Simulation summary

Task: estimate the DFT-r2SCAN result for tantalum disilicide (I4/mmm).
Answer: total e–ph coupling constant 0.31, Σλ_ν/λ for the three lowest phonon branches (ν = 1–3) 38 %, critical temperature for superconductivity 0.00 K, superconducting Tc from anisotropic theory 0.00 K, electronic heat capacity coefficient renormalised by electron-phonon coupling 2.4 mJ/(K² mol of formula units) and total density of states at E_F (spin up + spin down) 0.26 per eV per atom
As measured, TaSi2 (P6222) has a Sommerfeld coefficient of 3.21 mJ/(mol K²) (low-temperature specific heat). As measured, TaSi2 (P6422) has a superconducting temperature of 0.35 K (on a single crystal).